| compound | symmetry | case | method | result | experiment |
|---|---|---|---|---|---|
| MgCu₄P₂ | P4₂/mnm, #136 | - | r²SCAN | ΔE_hull 10 meV per atom; cohesive energy per atom 3.70 eV atom⁻¹; N(E_F) 0.14 per eV per atom; band value of the electronic specific heat coefficient 2.38 mJ/(mol K²); theoretical density 5.97 g/cm³ | - |
| Co₂Pt | Cmcm, #63 | uniaxially strained by -3.6% along [100] | PBEsol+DMFT | electronic specific heat coefficient C_el/T 50.37 mJ/(mol K²) | - |
| NiRh₄Cu | P4/mmm, #123 | - | r²SCAN | ΔE_hull 64 meV per atom; cohesive energy per atom 4.99 eV atom⁻¹; N(E_F) 1.30 per eV per atom; band value of the electronic specific heat coefficient 18.42 mJ/(mol K²); theoretical density 11.36 g/cm³ | - |
| Ni₃Zn₃Ge | R3̄m, #166 | - | r²SCAN | ΔE_hull 52 meV per atom; cohesive energy per atom 3.37 eV atom⁻¹; N(E_F) 0.43 per eV per atom; band value of the electronic specific heat coefficient 7.07 mJ/(mol K²); theoretical density 8.14 g/cm³ | - |
| Ba₂RuZnN | P4/mmm, #123 | - | PBEsol+DMFT | electronic specific heat coefficient C_el/T 6.710 mJ/(mol K²) | - |
| Nb₄V₂Si₅ | Ibam, #72 | - | a learned potential, harmonic, on a structure that the potential relaxed and DFT didn't | edge ratio ν_high/ν_low of the lowest-lying vibrational band gap predicted by an ML potential (1 for a gapless spectrum) 1.02; ZPE (MLIP) 49.1 meV per atom; S_vib (298 K, MLIP) 251 J/(mol K) | - |
| ZrTiGe (001) surface | I4/mmm, #139 | 7.4 Å slab | PBEsol+DMFT | electronic specific heat coefficient C_el/T 9.552 mJ/(mol K²) | - |
| Ba6ZnIn3 | P21/m | - | r²SCAN | ΔE_hull 47 meV per atom; cohesive energy per atom 2.47 eV atom⁻¹; N(E_F) 0.57 per eV per atom; band value of the electronic specific heat coefficient 13.3 mJ/(mol K²); theoretical density 5.10 g/cm³ | - |
| Ta5Mn4Rh | P4/mmm | - | r²SCAN | ΔE_hull 56 meV per atom; cohesive energy per atom 5.98 eV atom⁻¹; N(E_F) 0.37 per eV per atom; band value of the electronic specific heat coefficient 8.7 mJ/(mol K²); theoretical density 14.07 g/cm³; formation energy per atom including spin-orbit coupling -0.175 eV atom⁻¹ | - |
| FePd₉Sb₂ | P4/mmm, #123 | - | r²SCAN | ΔE_hull 38 meV per atom; cohesive energy per atom 4.19 eV atom⁻¹; N(E_F) 0.43 per eV per atom; band value of the electronic specific heat coefficient 12.1 mJ/(mol K²); theoretical density 11.14 g/cm³; formation energy per atom including spin-orbit coupling -0.295 eV atom⁻¹ | - |
| SrMnCoP₂ | I4̄m2, #119 | - | PBEsol+DMFT | electronic specific heat coefficient C_el/T 7.305 mJ/(mol K²) | - |
| Ni3S2 | Cmcm | - | PBEsol+DMFT | electronic specific heat coefficient C_el/T 12.250 mJ/(mol K²) | Ni3S2 (R32): Sommerfeld coefficient 8.1 mJ/(mol K²) (at low temperatures, by heat-pulse calorimetry) |
| Ti₄IrPt₃Ge₄ | P4̄3m, #215 | - | PET-OMAD-S (machine-learned potential) | mean linear thermal expansivity at 300 K 7.352 ×10⁻⁶ K⁻¹; Gruneisen gamma at 300 K 1.502; heat capacity at constant pressure (300 K) 281.3 J/(mol K); S_298.15 375.5 J/(mol K) | - |
| RuCoNi₂ (112̄0) surface | R3̄m, #166 | 3.8 Å slab | PBEsol+DMFT | electronic specific heat coefficient C_el/T 84.40 mJ/(mol K²) | - |
| ScV(PO₄)₂ | C2/m, #12 | - | r²SCAN+U | vibrational entropy S_vib at T = 50 K 6 J/(mol K); vibrational entropy S_vib at T = 100 K 32 J/(mol K); vibrational entropy S_vib at T = 200 K 103 J/(mol K); vibrational entropy S_vib at T = 298 K 170 J/(mol K); vibrational entropy S_vib at T = 600 K 330 J/(mol K); vibrational entropy S_vib at T = 1000 K 469 J/(mol K) | - |
| SrIrCuGa | R3m | - | r²SCAN | ΔE_hull 58 meV per atom; cohesive energy per atom 4.31 eV atom⁻¹; N(E_F) 0.47 per eV per atom; band value of the electronic specific heat coefficient 4.40 mJ/(mol K²); theoretical density 8.02 g/cm³; formation energy per atom including spin-orbit coupling -0.389 eV atom⁻¹ | - |
| SrMn₃(PO₄)₃ | Imma, #74 | - | r²SCAN+U | vibrational entropy S_vib at T = 50 K 19 J/(mol K); vibrational entropy S_vib at T = 100 K 82 J/(mol K); vibrational entropy S_vib at T = 200 K 217 J/(mol K); vibrational entropy S_vib at T = 298 K 332 J/(mol K); vibrational entropy S_vib at T = 600 K 593 J/(mol K); vibrational entropy S_vib at T = 1000 K 815 J/(mol K) | - |
| Ti₃Ge₂ | P4/mbm, #127 | - | r²SCAN | ΔE_hull 45 meV per atom; cohesive energy per atom 5.06 eV atom⁻¹; N(E_F) 0.66 per eV per atom; band value of the electronic specific heat coefficient 7.80 mJ/(mol K²); theoretical density 6.00 g/cm³ | - |
| SrAuSb | P6₃/mmc, #194 | - | r²SCAN+rVV10 | ΔE_hull 0.0 meV per atom; cohesive energy per atom 3.85 eV atom⁻¹; N(E_F) 0.03 per eV per atom; band value of the electronic specific heat coefficient 0.21 mJ/(mol K²); theoretical density 8.13 g/cm³; formation energy per atom including spin-orbit coupling -1.005 eV atom⁻¹ | - |
| CrMoP₂ | P6̄m2, #187 | P6̄m2 ordered phase, 12% dissimilar pairs | PBEsol+DMFT | electronic specific heat coefficient C_el/T 6.164 mJ/(mol K²) | - |
| Rh₅SnP | P4/mmm, #123 | - | r²SCAN | ΔE_hull 67 meV per atom; cohesive energy per atom 5.30 eV atom⁻¹; N(E_F) 0.72 per eV per atom; band value of the electronic specific heat coefficient 11.90 mJ/(mol K²); theoretical density 10.76 g/cm³; formation energy per atom including spin-orbit coupling -0.456 eV atom⁻¹ | - |
| LaZn₃Ga₂ | C2/m, #12 | - | r²SCAN | ΔE_hull 65 meV per atom; cohesive energy per atom 2.77 eV atom⁻¹; N(E_F) 0.22 per eV per atom; band value of the electronic specific heat coefficient 3.06 mJ/(mol K²); theoretical density 6.95 g/cm³ | - |
| NiGaSi | F4̄3m, #216 | - | r²SCAN | ΔE_hull 23 meV per atom; cohesive energy per atom 4.41 eV atom⁻¹; N(E_F) 0.30 per eV per atom; band value of the electronic specific heat coefficient 2.13 mJ/(mol K²); theoretical density 6.26 g/cm³ | - |
| ZrHfN₂ | P6̄m2, #187 | - | PET-OMAD-S (machine-learned potential) | lowest zone-center optical phonon frequency (negative if imaginary) 151.4 cm⁻¹; mean linear thermal expansivity at 300 K 8.067 ×10⁻⁶ K⁻¹; basal-plane linear expansion coefficient α_⊥ at 300 K 6.458 ×10⁻⁶ K⁻¹; CTE ∥ c at 300 K 11.28 ×10⁻⁶ K⁻¹; Gruneisen gamma at 300 K 2.032; heat capacity at constant pressure (300 K) 79.16 J/(mol K) | - |
| Ti₂Al | Pnma, #62 | - | r²SCAN | ΔE_hull 9 meV per atom; cohesive energy per atom 4.66 eV atom⁻¹; N(E_F) 0.53 per eV per atom; band value of the electronic specific heat coefficient 3.72 mJ/(mol K²); theoretical density 4.08 g/cm³ | - |
| TiNbPd₂ | P4/mmm, #123 | - | r²SCAN | ΔE_hull 110 meV per atom; cohesive energy per atom 5.21 eV atom⁻¹; N(E_F) 1.04 per eV per atom; band value of the electronic specific heat coefficient 9.80 mJ/(mol K²); theoretical density 9.36 g/cm³ | - |
| YbCmS3 | Cmcm | - | r²SCAN | cohesive energy per atom 5.09 eV atom⁻¹; N(E_F) 0.43 per eV per atom; band value of the electronic specific heat coefficient 1.21 ×10⁻⁴ k_B/K per atom; theoretical density 7.49 g/cm³; net magnetic moment 6.07 μB per formula unit; formation energy per atom including spin-orbit coupling -2.160 eV atom⁻¹ | - |
| Ca₂NpPuP₄ | P2/m, #10 | - | r²SCAN | ΔE_hull 9 meV per atom; cohesive energy per atom 4.56 eV atom⁻¹; N(E_F) 0.36 per eV per atom; band value of the electronic specific heat coefficient 6.88 mJ/(mol K²); theoretical density 5.93 g/cm³; formation energy per atom including spin-orbit coupling -1.413 eV atom⁻¹ | - |
| Sr₃MoO₆ | R3̄, #148 | - | r²SCAN | vibrational entropy S_vib at T = 50 K 17 J/(mol K); vibrational entropy S_vib at T = 100 K 61 J/(mol K); vibrational entropy S_vib at T = 200 K 151 J/(mol K); vibrational entropy S_vib at T = 298 K 226 J/(mol K); vibrational entropy S_vib at T = 600 K 381 J/(mol K); vibrational entropy S_vib at T = 1000 K 503 J/(mol K) | - |
| Cs₂Pd₃Se₄ | Fmmm, #69 | - | r²SCAN+rVV10 | constant-volume heat capacity (Cv, 50 K) 100.8 J/(mol K); constant-volume heat capacity (Cv, 100 K) 165.6 J/(mol K); constant-volume heat capacity (Cv, 200 K) 206.1 J/(mol K); constant-volume heat capacity (Cv, 298 K) 216.0 J/(mol K); constant-volume heat capacity (Cv, 600 K) 222.3 J/(mol K); constant-volume heat capacity (Cv, 1000 K) 224.1 J/(mol K) | - |
| Ra₂SrMoO₆ | R3̄, #148 | - | r²SCAN+U, harmonic | r2SCAN+U vibrational entropy S_vib at 298 K 291 J/(mol K); r2SCAN+U frequency of the lowest cell-doubling zone-boundary phonon (imaginary modes listed as negative) 42 cm⁻¹; r2SCAN+U top-to-bottom frequency ratio of the first phonon gap (1 if gapless) 1.32; r2SCAN+U wavenumber of the highest optical mode at Γ excluding the non-analytical term 786 cm⁻¹; imaginary soft-mode frequency from r2SCAN with a Hubbard U correction (most negative value, 0 if none) 0 cm⁻¹; r2SCAN+U frequency of the lowest zone-center optical mode (imaginary reported as negative) 21 cm⁻¹ | - |
| Zr2Ge | P-62m | - | r²SCAN | ΔE_hull 28 meV per atom; cohesive energy per atom 5.87 eV atom⁻¹; N(E_F) 0.52 per eV per atom; band value of the electronic specific heat coefficient 3.69 mJ/(mol K²); theoretical density 6.94 g/cm³ | - |